Computed values

Hf2SnSiO8 [Cmm2] by PBEsol -> energy of formation -2.78 eV per atom
cotunnite-type SnCl2 [Pnma] by rev-vdW-DF2 -> energy of formation -1.20 eV per atom [measured: formation enthalpy = -325.1 kJ/mol (298 K)]
CsRbBi2O5 [P1] by WC (remark: doubtful: it includes the strain energy of another functional's geometry) -> energy of formation -1.30 eV per atom
AgCuS [Pnma] by PBEsol -> energy of formation -0.12 eV per atom
Cs4RbCuO2Se [P4/mmm] by r²SCAN+rVV10 -> energy of formation -1.22 eV per atom
C17H11BCl2F2N2O2 [P-1] by r²SCAN+rVV10 -> energy of formation -0.35 eV per atom
Zr7Te [Fm-3m] by MACE-MPA-0 (machine-learned potential) -> energy of formation -0.18 eV per atom
A15 Nb3Sn by r²SCAN+D4 -> energy of formation -0.24 eV per atom [measured: NbSn0.3333 (alloy, Pm-3n): formation enthalpy = -21.59 kJ/mol (298 K, Knudsen effusion mass spectrometry at high temperature)]